DFT results

According to HSE06, Nb₂Ni₇ in C2/m has a theoretical band gap Eg of 0.0 eV.

At the r2SCAN level, Sr₃Ag₄In₇ in C2/m shows a theoretical band gap Eg of 0.0 eV.

At the optB86b-vdW level, MgNiP in P4/nmm shows a theoretical band gap Eg of 0.0 eV.

According to HSE06, PdAu₂F₈ in P2₁/c has a theoretical band gap Eg of 3.4 eV.

At the HSE06 level, C₄H₄B₂N₂₀ in P1̄ shows a theoretical band gap Eg of 2.9 eV.

When AgGaTe2 (I-42d) is measured, the band gap is 1.15 eV. At the DD-RSH-CAM with spin-orbit coupling level, chalcopyrite AgGaTe₂ shows a theoretical band gap Eg of 1.3 eV.

Experimentally, unstrained Sr3Ti2O7 (I4/mmm) has a band gap of 3.44 eV (powder, 295 K, diffuse reflectance). According to HSE06, Sr₃Ti₂O₇ in I4/mmm (at the lattice parameters of Sr₃Ge₂O₇) has a theoretical band gap Eg of 3.5 eV.

According to HSE06, K₃Ce₂AcS₆ in C2/m has a theoretical band gap Eg of 3.2 eV.

According to HSE06, LaCuAu₂ in Cmcm has a theoretical band gap Eg of 0.0 eV.

At the HSE06 level, a random mixed crystal of La₂Sn₁.₅Zr₀.₅O₇ in Fd3̄m shows a theoretical band gap Eg of 4.9 eV.

According to evGW0, CdSc₄Hf(AsO₄)₆ in C2 has a theoretical band gap Eg of 6.2 eV.

In the lab, MgTe (P63mc) shows a band gap of 3.49 eV (β, wurtzite, direct). According to r2SCAN+rVV10, wurtzite MgTe in P6₃mc has a theoretical band gap Eg of 3.2 eV.

In experiments on Sr2Si5N8 (Pmn21), the optical gap is 4.68 eV (at an unstated temperature, by diffuse reflection, on a powder). According to B3LYP, Sr₂Si₅N₈ in Pmn2₁ (at the r2SCAN geometry) has a theoretical band gap Eg of 4.9 eV.

Measurements on GeO2 (rutile, P42/mnm) find a band gap of 4.68 eV. According to HSE06, GeO2 in Pbcn has a theoretical band gap Eg of 4.0 eV.

At the HSE06 level, Ba2TiSe3S in Immm shows a theoretical band gap Eg of 0.4 eV.

At the HSE06 level, CaScAgTe₃ in Cmcm (at the lattice parameters of SrScAgTe₃) shows a theoretical band gap Eg of 1.1 eV.